DFT results

HSE06 run on SnNi3 (I4/mmm) finished: volume = 12.5 Å3/atom [expt.: SnNi3 (Fm-3m): volume = 13.37 Å³/atom (diffraction)]
PET-OMAD-S (machine-learned potential) run on Hf4N3 (No. 12), -3% biaxial strain in the (001) plane finished: volume = 12.5 Å3/atom
r2SCAN run on MoNi2Ir (No. 62) finished: volume = 12.6 Å3/atom
r2SCAN run on Sc3RuZn8 (No. 160) finished: volume = 15.5 Å3/atom
PBEsol run on Rb2Li2ThO4 (No. 12) finished: volume = 15.9 Å3/atom
PBEsol run on Cu4Hg2SnGeSe8 (No. 38) finished: volume = 23.6 Å3/atom
r2SCAN+rVV10 run on UOCl4 (No. 87) finished: volume = 26.3 Å3/atom
MEAM (force field) run on FeCo5 (No. 123) finished: volume = 11.2 Å3/atom
PBE run on MgCu2-type YFe2 finished: volume = 16.0 Å3/atom
r2SCAN+rVV10 run on Tl2TeS3 (Pnma) finished: volume = 27.2 Å3/atom [expt.: volume = 27.41 Å³/atom (293 K, diffraction)]
r2SCAN run on CaPt5As (No. 123) finished: volume = 16.8 Å3/atom
r2SCAN run on ScZnIn (No. 186) finished: volume = 20.1 Å3/atom
r2SCAN run on YbPuO4 (R-3m) finished: volume = 12.3 Å3/atom
r2SCAN run on Ca3OTe2 (No. 164) finished: volume = 25.3 Å3/atom
LDA run on ZnPbSn2S2Se2 (No. 10) finished: volume = 23.0 Å3/atom
HSE06+D3(BJ) run on 1T-Gd2CCl2 (P-3m1) finished: volume = 21.7 Å3/atom [expt.: volume = 23.20 Å³/atom (diffraction)]
r2SCAN run on SmBS3 (Pna21) finished: volume = 19.9 Å3/atom [expt.: volume = 19.53 Å³/atom (298 K, diffraction)]
r2SCAN run on AlV3O6 (No. 148) finished: volume = 9.9 Å3/atom
HSEsol run on HfRh (No. 51) finished: volume = 16.9 Å3/atom [expt.: HfRh (Pm-3m): volume = 16.80 Å³/atom (diffraction)]
PET-OMat-S (machine-learned potential) run on Heusler Co2FeSi finished: volume = 11.1 Å3/atom
LDA run on Pb3BiV3O12 (No. 9) finished: volume = 15.5 Å3/atom
r2SCAN+rVV10 run on CuMg3SbF5 (No. 4) finished: volume = 13.3 Å3/atom
SG4 run on SrSn (Cmcm) finished: volume = 33.8 Å3/atom [expt.: volume = 34.25 Å³/atom (diffraction)]
PET-OMAD-S (machine-learned potential) run on GaIn4AsSb4 (No. 160) finished: volume = 32.3 Å3/atom